* rhombohedral Pd2CuSn3 [#167]: r2SCAN mean atomic volume 19.7 A^3/atom
* monoclinic Bi2O6S [#15], O monovacancy, site 8f at 0.25 0.47 0.62: r2SCAN with HSE06 band edges (remark: further charges may be stable) ZPL energy for hole capture by the 0 charge state 2.36 eV, Franck–Condon shift for hole capture at charge 0 0.88 eV, mean energy of the phonons coupled to hole capture by a centre of charge 0 38 meV, S (Huang–Rhys, lower bound) for h⁺ capture at q = 0 23.5, ΔEb (classical, nonradiative hole capture, q = 0) 0.62 eV, emission maximum assuming radiative hole capture by a center of charge 0 1.47 eV
* 2H-tantalum disulfide: r2SCAN+rVV10 mean atomic volume 19.5 A^3/atom; vs expt.: volume 19.18 Å³/atom (diffraction)
* cubic silicon tetrachloride [#217]: LDA strong-absorption onset (α = 10 μm⁻¹) 6.532 eV, optical reflectance for 589 nm light 5.781 %, refractive index at 589 nm 1.633, extinction coefficient k at 589 nm 0.000, refractive index at 193 nm 2.188, extinction coefficient k at 193 nm 0.128
* orthorhombic AlCu2Pt5 [#55]: r2SCAN Pt–Al nearest-neighbor distance 2.57 Å, Pt–Cu nearest-neighbor distance 2.64 Å
* tetragonal Zn2GeSiAs4 [#121]: r2SCAN bulk modulus K 73 GPa
* Mg3PtO2(BO3)2 [C2/m]: r2SCAN cohesion energy calculated with SO coupling 5.69 eV per atom
* tetragonal CuPd9Ta2 [#123]: r2SCAN number of 5d electrons per tantalum atom in filled states 3.6, centroid of the occupied Ta 5d PDOS (EF = 0) -3.69 eV, number of 4d electrons per palladium atom in filled states 9.2, centroid of the occupied Pd 4d PDOS (EF = 0) -3.42 eV, number of 3d electrons per copper atom in filled states 9.8, centroid of the occupied Cu 3d PDOS (EF = 0) -1.83 eV
* Pb5Se4Te [R-3m], -2% biaxial strain in the (0001) plane: PBEsol (remark: without LO-TO splitting) top zone-centre optical mode 150 cm^-1
* NiPtCuAl3 [Pmm2]: RPA@r2SCAN formation energy per atom -0.27 eV per atom
* tetragonal ordered In0.5Ga0.5N [#122], self-trapped hole polaron: r2SCAN (remark: no self-trapped carrier was found) self-trapping energy EST 0.00 eV
* AlAsTe [Pca21]: r2SCAN+SOC spin splitting of the valence band 17 meV, valence-band spin-splitting constant 0.41 eV Å, CB spin splitting 9 meV
* trigonal Bi2Sr2Ba [#164]: HSE06+SOC intrinsic σ/τ along the a axis at 600 K 0.00015 ×10¹⁸ per Ω m s, intrinsic σ/τ along the a axis at 900 K 0.0088 ×10¹⁸ per Ω m s, intrinsic σ/τ along c at 600 K 0.00025 ×10¹⁸ per Ω m s, intrinsic σ/τ along c at 900 K 0.013 ×10¹⁸ per Ω m s
* Bi2MnTe4 [R-3m]: PBE a 4.346 Å, c-axis length 42.772 Å; vs expt.: a = 4.334, c = 40.91 Å (diffraction)
* BiInTe [Pnma], (101) surface, ending in Te over InTe: r2SCAN+rVV10 E_CBM − ESS (lowest unoccupied surface state) 0.12 eV, scalar surface stress ½ Tr f (positive if tensile) 0.1 N/m
* tetradymite-type Sb2Te2Se [#166]: r2SCAN+rVV10 theoretical bandgap energy 0.19 eV; vs expt.: band gap 0.34 eV (296 K, optical transmission)